Calculated properties

Calculations on monoclinic NbZrTe₄ (P2/m) with r²SCAN+D4 yield a mass per unit volume of 6.60 g/cc, an energy above the convex hull of competing phases of 45 meV/atom and a D(E_F) of 0.54 per eV per atom.
Calculations on trigonal AlScYN₃ (P3m1) with DFT-PBEsol yield an elastic constant C33 of 428.6 GPa, an elastic constant C44 of 124.5 GPa, a Hill-averaged Poisson ratio of 0.249, an aggregate compressional wave velocity V_P of 8.562 km/s, an aggregate shear-wave velocity V_S of 4.952 km/s and an elastic Debye temperature θ_D of 730.6 K.
Calculations on Cu2CrSnSe4 (Pm) with DFT-r2SCAN yield a mass per unit volume of 5.99 g/cc, an energy above the convex hull of competing phases of 103 meV/atom, an energy of cohesion of 3.48 eV atom⁻¹ and a D(E_F) of 0.35 per eV per atom.
With DFT-PBEsol, we obtain for face-centered cubic Al (+1% uniaxial deformation along [110], cell otherwise fixed) a DOS near E_F (about ±0.2 eV) of 0.388 states/eV per atom, an average Fermi velocity of 14.91 10⁵ m/s, an intraband plasma frequency ω_p (isotropic average) of 12.45 eV, a direction-averaged resistivity scaling figure of merit (ρ_0λ) of 5.003 10⁻¹⁶ Ω m², a strain energy of 0.934 meV/atom and a σ (uniaxial, tension positive) of 1.578 GPa. Measurements on unstrained Al (Fm-3m) find a plasma energy of 14.8 eV and a product of resistivity and mean free path of 7.6 10⁻¹⁶ Ω m² (single crystal, by Fuchs' model, residual resistivity against thickness).
With DFT-r2SCAN, we obtain for monoclinic Fe₄Cu₂S₇ (C2) a mass per unit volume of 3.83 g/cc, an energy above the convex hull of competing phases of 28 meV/atom and an energy of cohesion of 4.14 eV atom⁻¹.
With GW (G0W0@PBEsol), we obtain for MgZnO2 (P-6m2) a calculated band gap of 3.04 eV. In the lab, MgZnO2 (alloy, P63mc) shows a band gap of 4.5 eV (film).
Calculations on trigonal GeBr (P-3m1) with DFT-HSE06 yield a calculated minimum direct band gap of 0.89 eV.
Calculations on Fe3Co4Si (I4/mmm) with DFT-r2SCAN yield a largest atom-resolved magnetic moment of 3.13 μ_B, a magnetisation μ_0M of 2.04 T, a magnitude of the spin polarisation of the Fermi-level density of states of 26 % and an energetic preference for ferromagnetism over the lowest-lying alternative ordering of 201 meV per magnetic atom.
Calculations on Sr2PbN (Cmcm) with rev-vdW-DF2 yield a calculated band gap of 0.00 eV.
With r²SCAN+U, we obtain for monoclinic VFe₃Mn₂O₈ (C2/m) a total magnetic moment per atom of 0.50 Bohr magnetons per atom.
With DFT-HSE06, we obtain for trigonal Lu₃K₂CsO₆ (P-3m1) a total magnetic moment per atom of 0.00 Bohr magnetons per atom.
With DFT-r2SCAN, we obtain for rocksalt CaTe (Fm-3m) (P = 0.5 GPa) an atomic volume of 32.1 A^3/atom. When CaTe (Fm-3m) at ambient pressure is measured, the volume is 31.93 Å³/atom (diffraction).